Computed values

crystal, space group, case, theory, remark, result, experiment
Al2 Co1 Rh1, No. 123, -1.5% [100] uniaxial strain, RPBE, -, softest optical mode frequency at q = 0 (negative if unstable) 164.9 cm-1, -
hafnium diselenide, No. 14, -, PET-OMAD-S (machine-learned potential), -, volume 22 Å^3/atom, -
Cd2 Ge2 La1, No. 164, -, DFT-r2SCAN, -, "elastic stiffness constant C33 96.03 GPa; elastic stiffness constant C44 17.72 GPa; orientationally averaged unscreened plasma frequency 4.584 eV; ab-plane unscreened plasma frequency 4.540 eV; bare c-axis plasma frequency ωp,c 4.669 eV; orientationally averaged ρλ figure of merit 16.12 10⁻¹⁶ Ω m²", -
Al2 C2 Ca1, No. 164, -, PET-OMat-S (machine-learned potential), -, softest optical mode frequency at q = 0 (negative if unstable) 195.9 cm-1, -
rutile magnesium fluoride, -, -, DFT-PBEsol, -, volume 11 Å^3/atom, volume = 10.73 Å³/atom (diffraction)
S1 Sn3 Zr5, No. 193, -, DFT-r2SCAN, -, intrinsic resistivity at 300 K 48 μΩ·cm, -
Lu2 Mg1 Rh1, No. 225, -, "r2SCAN+rVV10, for the best-conducting or the mean polarisation", -, lowest plasmon excitation energy (polarization-averaged or polarized along the best-conducting direction) 11.04 eV, -
Zr2N2S, P-3m1, at 2 GPa, DFT-PBEsol, without LO-TO splitting, ω_max(Γ) 602 cm-1, -